[an estimate of Ce³⁺'s light (r2SCAN+U ΔSCF and a learned potential's force constants)] Rb4Sr2ZrNbO7N [Pc]: predicted Stokes shift ΔS of the Ce³⁺ activator = 0.42 eV, predicted full width at half maximum of each of the two Ce³⁺ emission sub-bands at 300 K = 267 meV
[r2SCAN meta-GGA] Mn7Fe3 [P21]: bulk modulus = 81 GPa
[r2SCAN+rVV10] Zn3TeSe2 [Cc]: single-crystal elastic constant C44 = 24.6 GPa, single-crystal elastic constant C55 = 24.4 GPa, single-crystal elastic constant C66 = 31.7 GPa, single-crystal elastic constant C15 = 10.0 GPa, single-crystal elastic constant C25 = -10.0 GPa, single-crystal elastic constant C35 = -0.1 GPa
[r2SCAN with HSE06 band edges] Ba2HfTiO6 [P4mm], missing barium atom, growth conditions giving the lowest defect formation energy: formation energy in the +2 charge state with the Fermi level at the valence band maximum = 2.69 eV, formation energy in the +1 charge state with the Fermi level at the valence band maximum = 3.08 eV, formation energy in the -2 charge state with the Fermi level at the valence band maximum = 4.95 eV
[r2SCAN meta-GGA] Ti2Pd3Au6 [C2/m]: bandgap calculated with spin–orbit coupling (SOC) = 0.00 eV
[r2SCAN meta-GGA] Cd3ZnSe2Te2 [Pm], chlorine on the selenium site (next to 3 Cd and 1 Zn), sublattice concentration 1/8: unit cell dimension a = 7.278 Å, b = 4.428 Å, unit cell dimension c = 7.632 Å, mean dopant-site bond length (CN = 4) = 2.797 Å, relative change in volume per atom = 1.540 %
[r2SCAN+U] ZnMn3O(PO4)3 [P21/m]: effective density of states at the valence band edge at 300 K = 1.6e+20 cm⁻³, separation of the two highest valence bands in the VBM spin channel = 0.00 eV, energy distance to the opposite-spin VBM = 0.51 eV
[HSE06 hybrid DFT] NaBaPdF6 [C2]: calculated band gap E_g = 2.91 eV
[HSE12s] MnPt3Cu [Cmcm], (110) surface, 7.6 Å film (remark: not the ground state): vacuum work function = 4.78 eV
[r2SCAN meta-GGA] Hf2RuCu [P4/mmm]: shortest Hf–Ru bond length = 2.79 Å, shortest Hf–Cu bond length = 2.80 Å
[r2SCAN with HSE06 band edges] Ba2ScO3F [I4mm], Sc vacancy, in the growth that favours it most: formation energy in the +3 charge state with the Fermi level at the valence band maximum = 1.90 eV, formation energy in the +2 charge state with the Fermi level at the valence band maximum = 2.42 eV, formation energy in the +1 charge state with the Fermi level at the valence band maximum = 3.16 eV, formation energy in the 0 charge state with the Fermi level at the valence band maximum = 4.56 eV, formation energy in the -1 charge state with the Fermi level at the valence band maximum = 6.09 eV, formation energy in the -2 charge state with the Fermi level at the valence band maximum = 6.80 eV
[r2SCAN+rVV10 with HSE06 band edges] P4mm BaTiO3(100) on P4mm PbTiO3(100): valence-band offset (film minus the substrate) = -0.941 eV, conduction-band offset (film minus the substrate) = -0.514 eV
[r2SCAN+rVV10] GaSeF [Pnnm]: single-crystal elastic constant C11 = 51.3 GPa, single-crystal elastic constant C12 = 16.0 GPa, single-crystal elastic constant C13 = 33.1 GPa, single-crystal elastic constant C22 = 49.9 GPa, single-crystal elastic constant C23 = 17.6 GPa, single-crystal elastic constant C33 = 109 GPa
[r2SCAN+rVV10 with HSE06 band edges] La4Bi2S9 [Pnma], sulfur on the bismuth site, direct coordinates 0.06 0.25 0.57, Wyckoff symbol 4c: trap level E_t − E_v (1-/1+) = 0.69 eV, trap depth E_c − E_t (1-/1+) = 1.01 eV
[r2SCAN+U] AlHfMo3O8 [P63mc]: formation energy from the elements = -2.58 eV atom⁻¹
[r2SCAN meta-GGA] InHf2NS2 [R-3m]: formation energy from the elements = -1.48 eV atom⁻¹
[TM] GaAl4N5 [Immm], uniaxial strain ∥ [010]: +3%: calculated smallest direct gap = 3.865 eV
[WC] SrIn2I4 [C2/m], (100) surface plane, 18.2 Å thick film: calculated band gap E_g = 2.46 eV
[HSE06 hybrid DFT] α-tellurium dioxide [P41212], (101) surface plane, Te termination above O, from the bulk band edges: CBM depth below vacuum = 2.82 eV
[r2SCAN meta-GGA] Y2NiAu [P21/m]: Y 4d projected DOS at the Fermi level (states/eV per Y atom) = 0.76, Ni 3d projected DOS at the Fermi level (states/eV per Ni atom) = 0.27, Au 5d projected DOS at the Fermi level (states/eV per Au atom) = 0.045
[r2SCAN+rVV10 with HSE06 band edges] titanium carbide (100) (Fm-3m) contact to tin monoxide (001) (P4/nmm) (remark: this method failed a lab check: a barrier's change between two metals on one substrate): electron Schottky barrier = -0.30 eV, hole Schottky barrier = 0.54 eV
[SG4] La3O4At [P4/mmm]: bulk modulus = 57 GPa
[r2SCAN meta-GGA] CrMo2S4 [C2/c]: formation energy from the elements = -0.88 eV atom⁻¹
[HSE06 hybrid DFT] AgCd2AlTe4 [I-42m], at 3 GPa: calculated band gap E_g = 1.99 eV
[HSE06 hybrid DFT] Ba2Cu2CoO2S2 [I4/mmm], (101) surface plane, CoO termination above S, from the bulk band edges: surface ionisation energy = 4.77 eV
[r2SCAN meta-GGA] Fe2GeB2 [Cmmm], (061) surface plane: vacuum work function = 4.67 eV
[r2SCAN meta-GGA] Pb8S3SeTe4 [R-3m], neutral missing lead atom (next to 3 S and 3 Te), supercell size: 32 atoms: mean outward relaxation of the nearest neighbours around the defect = 0.140 Å, maximum change in position of a host atom = 0.318 Å
[r2SCAN meta-GGA] CaLaC4 [C2/m] (remark: metallic, and in good metals electrons carry most of the heat): Pugh ratio (K/G) = 2.14, longitudinal sound velocity = 5.69 km/s, shear wave velocity = 3.05 km/s, Debye velocity = 3.41 km/s, Debye temperature θ_D = 399 K, theoretical minimum κ_L = 1.0 W m⁻¹ K⁻¹
[r2SCAN meta-GGA] Co3Ir [P3m1]: magnetization M = 1.50 μB/atom
[r2SCAN+rVV10] TaTe2Cl6 [P-1]: volume per atom = 28.2 Å³/atom; vs expt.: volume 28.74 Å³/atom (diffraction)
[r2SCAN meta-GGA] YRuP [Pnma]: lightness in the CIE L*a*b* color space = 71, color coordinate a* = 0.00, colour coordinate b* = -2, C* (CIELAB color) = 2
[DFT (PBEsol)] α-copper gallium oxide, under uniaxial strain of +1.6% in the [0001] direction, other dimensions fixed: lowest optical phonon frequency at Γ (imaginary shown as negative) = 130.9 cm⁻¹, ⟨ε_∞⟩ = 5.983, static refractive index n(0) averaged over directions = 2.446, n_e − n_o = -0.274